Simulation summary

Ca2Cr3O8 [P-1] was studied in r²SCAN+U, where its average phonon frequency of the Ca atoms equals 227 1/cm, its average phonon frequency of the Cr atoms equals 326 1/cm and its average phonon frequency of the O atoms equals 450 1/cm. Within r²SCAN+rVV10, orthorhombic FrZnCmTe3 [Cmcm, orthorhombic] is found to have a mean atoms-in-molecules (AIM) charge on Fr of 0.79 e, a mean atoms-in-molecules (AIM) charge on Zn of 0.53 e, an average QTAIM charge on Cm of 1.65 e and a mean atoms-in-molecules (AIM) charge on Te of -0.99 e. Ca2Ge2Bi [P4/mbm] was studied in r²SCAN+rVV10, where its maximum ρλ over the transport axes equals 38.6 ×10⁻¹⁶ Ω m². Within r²SCAN with HSE06 band edges, F on O's site in Ba3Si2B6O16 [P-1] (site 2i at 0.2 0.32 0.99) is found to have an emission FWHM at 300 K for hole capture in charge state -1 of 1.10 eV. Within GGA-PBEsol, tetragonal Sr2Ca [I4/mmm, tetragonal] (remark: doubtful) is found to have an average Fermi velocity of 2.616 10⁵ m/s. α-MoB2 [P6/mmm, hexagonal] was studied in r²SCAN, where its compression modulus equals 314 GPa. As measured, MoB2 (P6/mmm) has a bulk modulus of 317 GPa (powder, synchrotron XRD in a diamond anvil cell to 32.1 GPa). rhombohedral Hf3TiS8 [R-3m, rhombohedral] was studied in r²SCAN+rVV10, where its formation energy per atom equals -1.7 eV per atom. Within r²SCANh, monoclinic Cu2CdIn2Se5 [Cm, monoclinic] is found to have a net magnetic moment μ of 0.0 μB/atom. trigonal GaGeAsSe [P3m1, trigonal] (at 300 K) was studied in r²SCAN+rVV10, where its third-order anharmonic force in classically sampled thermal configurations as a percent of the harmonic force equals 16, its four-phonon scattering as a percentage of all scattering of heat-carrying phonons equals 8 and its wave-like tunneling share of κL in percent equals 0.00. Within r²SCAN, orthorhombic CaZnAl [Pnma, orthorhombic] is found to have a Fermi-level DOS projected onto Ca 3d orbitals (per eV per Ca atom) of 0.47, a Fermi-level DOS projected onto Zn 3d orbitals (per eV per Zn atom) of 0.011 and a Fermi-level DOS projected onto Al 3p orbitals (per eV per Al atom) of 0.61. monoclinic YScO2Te [P21/m, monoclinic] was studied in r²SCAN, where its formation energy per atom equals -3.2 eV per atom. orthorhombic Sc3Cu4Si4 [Immm, orthorhombic] was studied in r²SCAN, where its superconducting critical temperature Tc at μ* = 0.10 equals 0.00 K and its superconducting critical temperature Tc at μ* = 0.16 equals 0.00 K. rhombohedral SbGaSSe2 [R3m, rhombohedral] was studied in rVV10, where its cell volume per atom equals 27 Å³/atom. tetragonal TiCo4Ge6 [I-42m, tetragonal] was studied in r²SCAN, where its Re(ε) at 633 nm equals 9.9 and its ε2 at 633 nm equals 21. Hole transport in triclinic ZnInGaSe2S2 [P1, triclinic] was studied in r²SCAN + spin-orbit coupling, where its peak τ-scaled power factor σS²/τ at 300 K equals 12 ×10¹⁰ W/(m K² s), its peak τ-scaled power factor σS²/τ at 600 K equals 31 ×10¹⁰ W/(m K² s) and its peak τ-scaled power factor σS²/τ at 900 K equals 46 ×10¹⁰ W/(m K² s). Within r²SCAN+rVV10, orthorhombic Cs2CuVSe4 [Fddd, orthorhombic] is found to have a principal EFG component Vzz at the Se site of -7.21 ×10²¹ V/m² and an EFG asymmetry parameter η at the Se site of 0.77.